Calculated properties

K2CaCdAs2 (space group P-4m2) | r²SCAN+rVV10 shifted to the HSE06 gap | refractive index at 589 nm (across c): 3.15 | refractive index at 589 nm (along c): 3.06
KMn(PO4)2 (space group P-1) | r²SCAN+U shifted to the HSE06 gap | refractive index at 589 nm (at 50° from c): 0.50 | refractive index at 589 nm (at 42° from a): 1.86 | refractive index at 589 nm (at 42° from c): 2.03
Ni2Fe3P6TeO24 (space group R3) | r²SCAN+U shifted to the HSE06 gap | refractive index at 589 nm (across c): 1.94 | refractive index at 589 nm (along c): 1.89
SrLaGaO4 (space group I4mm) | r²SCAN shifted to the HSE06 gap | refractive index at 589 nm (across c): 2.00 | refractive index at 589 nm (along c): 2.04 [experimental value: SrLaGaO4 (alloy, I4/mmm): refractive index 2.0189 (in the basal plane, ellipsometry at 488 nm), refractive index 2.053 (along c, ellipsometry at 488 nm)]
ThHSI (space group R3m) | r²SCAN+rVV10 shifted to the HSE06 gap | refractive index at 589 nm (across c): 2.54 | refractive index at 589 nm (along c): 2.42
Mg2ScNbN4 (space group P2/m) | r²SCAN shifted to the HSE06 gap | refractive index at 589 nm (at 30° from a): 2.97 | refractive index at 589 nm (at 10° from c): 3.33 | refractive index at 589 nm (along b): 3.40
CaPbMnCl6 (space group P-31c) | r²SCAN+U+rVV10 shifted to the HSE06 gap | refractive index at 589 nm (across c): 1.91 | refractive index at 589 nm (along c): 1.90
NaV(HPO4)2 (space group C2/c) | r²SCAN+U shifted to the HSE06 gap | refractive index at 589 nm (at 28° from c): 1.61 | refractive index at 589 nm (at 46° from a): 1.64 | refractive index at 589 nm (along b): 1.64
wolframite-type MgMoO4 (space group P2/c) | r²SCAN shifted to the HSE06 gap | refractive index at 589 nm (along b): 2.21 | refractive index at 589 nm (at 22° from a): 2.36 | refractive index at 589 nm (at 22° from c): 2.39 [experimental value: MgMoO4 (C2/m): refractive index 1.83 (powder, at 589 nm, middle principal value, grain immersion in white light)]
Ag2InF5 (space group Cmcm) | r²SCAN shifted to the HSE06 gap | refractive index at 589 nm (along a): 1.56 | refractive index at 589 nm (along b): 1.57 | refractive index at 589 nm (along c): 1.62
CsNaSnF6 (space group P312) | r²SCAN shifted to the HSE06 gap | refractive index at 589 nm (across c): 1.38 | refractive index at 589 nm (along c): 1.37
RbLuMo2O8 (space group P-3m1) | r²SCAN shifted to the HSE06 gap | refractive index at 589 nm (across c): 1.82 | refractive index at 589 nm (along c): 1.86
orthorhombic YbH2 | r²SCAN shifted to the HSE06 gap + SOC | refractive index at 589 nm (along a): 4.51 | refractive index at 589 nm (along b): 4.28 | refractive index at 589 nm (along c): 4.65
Li2HgBr4 (space group I-4) | r²SCAN+rVV10 shifted to the HSE06 gap | refractive index at 589 nm (across c): 1.94 | refractive index at 589 nm (along c): 1.95
Rb3Y2NpTe6 (space group C2/m) | r²SCAN+rVV10 shifted to the HSE06 gap | refractive index at 589 nm (perpendicular to the ab plane): 2.44 | refractive index at 589 nm (along b): 2.67 | refractive index at 589 nm (along a): 2.81
C28H26Si2 (space group P-1) | r²SCAN+rVV10 shifted to the HSE06 gap | refractive index at 589 nm (at 27° from c): 0.00 | refractive index at 589 nm (at 51° from a): 1.54 | refractive index at 589 nm (at 43° from b): 2.16
MnWO4 (space group P21/c) | r²SCAN+U shifted to the HSE06 gap | refractive index at 589 nm (at 10° from c): 2.58 | refractive index at 589 nm (along b): 2.68 | refractive index at 589 nm (at 32° from a): 3.03 [experimental value: MnWO4 (huebnerite, P2/c): refractive index 2.22 (at 589 nm)]
SnB4O7 (space group Pmn21) | r²SCAN shifted to the HSE06 gap | refractive index at 589 nm (along a): 1.96 | refractive index at 589 nm (along b): 1.94 | refractive index at 589 nm (along c): 1.93
Li3CuZr2S6 (space group C2/m) | r²SCAN shifted to the HSE06 gap | refractive index at 589 nm (nearly perpendicular to the ab plane): 2.82 | refractive index at 589 nm (along b): 4.20 | refractive index at 589 nm (at 4° from a): 4.26
NiCr3P6Te2O24 (space group P1) | r²SCAN+U shifted to the HSE06 gap | refractive index at 589 nm (at 6° from a): 1.90 | refractive index at 589 nm (at 25° from b): 1.92 | refractive index at 589 nm (nearly perpendicular to the ab plane): 2.08
Tl2Cu2ZrSe4 (space group C2/m) | r²SCAN shifted to the HSE06 gap | refractive index at 589 nm (nearly perpendicular to the ab plane): 3.76 | refractive index at 589 nm (along b): 4.06 | refractive index at 589 nm (at 8° from a): 5.60
HfTaAl4 (space group F-43m) | DFT (PBEsol) (remark: doubtful: the result may have an error that comes from the set-up or the analysis) | refractive index at 589 nm: 4.235 | extinction coefficient at 589 nm: 3.253
LiCrP2S7 (space group C2) | r²SCAN+rVV10 shifted to the HSE06 gap | refractive index at 589 nm (nearly perpendicular to the ab plane): 2.13 | refractive index at 589 nm (along b): 2.32 | refractive index at 589 nm (at 3° from a): 2.37
KNaPdCl6 (space group P312) | r²SCAN+rVV10 shifted to the HSE06 gap | refractive index at 589 nm (across c): 2.05 | refractive index at 589 nm (along c): 2.02